* Mo3VS8 in P-6m2, (0001) plane strained biaxially by +0.75%: rev-vdW-DF2 V/N 17.9 Å3/atom
* TiCo4Pt in F-43m: r2SCAN+rVV10 (remark: doubtful) V/N 12.2 Å3/atom
* BaBiCr2O8 in C2/m: r2SCAN+U V/N 17.8 Å3/atom
* La4Os4AlGa in C2: HSEsol V/N 21.9 Å3/atom
* Ga2Al3P4As in Imm2, (010) plane strained biaxially by +1.2%: LDA V/N 20.7 Å3/atom
* CaMg5Se6 in C2/m, (100) plane strained biaxially by +0.5%: r2SCAN V/N 21.6 Å3/atom
* Al4GaNPAs3 in Cm: HSE06 V/N 19.5 Å3/atom
* Sc6O in P-31m, P = 1.5 GPa: MACE-MPA-0 (machine-learned potential) V/N 20.3 Å3/atom
* Ga1.25As0.75O3 in C2/m, disordered solid solution: r2SCAN (remark: The cell didn't keep the structure that is given, since its atoms moved up to 1.5 Å from their sites, so its values are those of a distorted form) V/N 12.2 Å3/atom
* Ho3Cu4Ge4 in Immm: r2SCAN V/N 17.2 Å3/atom [measured: volume 17.33 Å³/atom (diffraction)]
* Ba2Cu2FeF12 in P-1: r2SCAN+U V/N 13.3 Å3/atom
* Ta2ZnAl in Amm2, (001) plane strained biaxially by +3%: BEEF-vdW V/N 17.2 Å3/atom
* SrAg2SiS3Se in P1: r2SCAN+SOC V/N 22.8 Å3/atom
* RuAl7 in Pmmm: LDA V/N 15.0 Å3/atom
* RbCdCl2Br in P4/mmm: PBEsol V/N 29.2 Å3/atom
* Ge4STe3 in R-3m: r2SCAN V/N 24.8 Å3/atom
* stannite copper cadmium tin sulfide, under uniaxial strain of +1.2% in the [001] direction: PET-OMAD-S (machine-learned potential) V/N 20.7 Å3/atom
* AgCdHgBSe4 in I-4, +3% uniaxial strain along [100]: PBEsol V/N 23.5 Å3/atom
* Li2ZnSi in F-43m: PBEsol V/N 13.3 Å3/atom [measured: Li2ZnSi (P-3m1): volume 16.06 Å³/atom (diffraction)]
* Hf2Ir3 in I4/mmm: PET-OMAD-S (machine-learned potential) V/N 16.7 Å3/atom
* Th3Ni3Sb4 in I-43d: r2SCAN V/N 22.3 Å3/atom
* RbNa3(O2)4 in I4/mmm: r2SCAN V/N 14.8 Å3/atom
* Zr2TiRh3 in P4/mmm: r2SCAN V/N 16.6 Å3/atom
* Bi2InTaO7 in Imma: r2SCAN V/N 13.8 Å3/atom
* Ca5Rh2Au2 in Cmce: r2SCAN V/N 24.7 Å3/atom
* BaCaMo2O8 in I-4: r2SCAN V/N 14.9 Å3/atom
* AuCu in P213: r2SCAN+SOC V/N 14.8 Å3/atom [measured: AuCu (P4/mmm): volume 14.39 Å³/atom (diffraction)]
* SrGa2Te4 in Cccm: r2SCAN V/N 33.8 Å3/atom [measured: volume 32.54 Å³/atom (diffraction)]
* silica in C2, (010) plane strained biaxially by -2.4%: HISS V/N 14.9 Å3/atom [measured: unstrained SiO2 (P3221): volume 12.56 Å³/atom (298 K, diffraction)]
* ErNiAl in P-62m: r2SCAN V/N 17.5 Å3/atom
* LiSrScF6 in P-31c: r2SCAN V/N 14.1 Å3/atom
* URuSb in P-62m: r2SCAN V/N 21.1 Å3/atom